Computed values

- LaCoPO (P4/nmm): r2SCAN net magnetic moment 0.14 μB/atom; vs measured: saturation moment per atom 0.075 μB (1111-type tetragonal, powder, 5 K, SQUID dc magnetization)
- Cs₂WBr₄F₂ (C2/m): r2SCAN+U+rVV10 net magnetic moment 0.00 μB/atom
- monoclinic Cr₃Te₄: r2SCAN+rVV10 net magnetic moment 1.43 μB/atom; vs measured: saturation moment per atom 0.986 μB (monoclinic)
- NaPtGe₃ (I4mm): r2SCAN net magnetic moment 0.00 μB/atom
- CoV₂O₄ (I4₁/amd): r2SCAN+U net magnetic moment 0.14 μB/atom; vs measured: CoV2O4 (spinel, Fd-3m): saturation moment per atom 0.19 μB (4.2 K)
- La2Co2O7 (I-4): r2SCAN+U net magnetic moment 0.00 μB/atom
- LiV₂Br₈ (C2/m): r2SCAN+U+rVV10 net magnetic moment 0.27 μB/atom
- RaLaCuO₂(BO₃) (P4bm): r2SCAN+U net magnetic moment 0.00 μB/atom
- TaNb₂Ru₃ (Pmma): r2SCAN net magnetic moment 0.00 μB/atom
- Ti₃GeO₈ (Cmmm): r2SCAN net magnetic moment 0.00 μB/atom
- NdPt (Cmcm): r2SCAN (remark: 4f moments left out) net magnetic moment 0.00 μB/atom
- MgTi₂Al₂ (P4/mbm): r2SCAN net magnetic moment 0.00 μB/atom